DFT results

Ni2HfGa [Fm-3m] by DFT (r2SCAN) → volume 14 Å³ per atom [experimental value: volume = 13.81 Å³/atom (diffraction)]
CaCu2F8 [I422] by DFT (r2SCAN) → volume 13 Å³ per atom
CuAg2KCl6 [P1] by r²SCAN+U+rVV10 → volume 24 Å³ per atom
SnPd7P2Te2 [I4/mmm] by DFT (r2SCAN) → volume 19 Å³ per atom
Al6W2Ti [C222], at 3 GPa by DFT (PBEsol) → volume 15 Å³ per atom
europium oxysulfate [C2/c] by hybrid DFT (HSE06) → volume 12 Å³ per atom [experimental value: volume = 12.36 Å³/atom (diffraction)]
C7H3BrFNO3 [P21] by r²SCAN+rVV10 → volume 12 Å³ per atom [experimental value: volume = 12.48 Å³/atom (173 K, diffraction)]
LaOSe [Cmce] by DFT (r2SCAN) → volume 21 Å³ per atom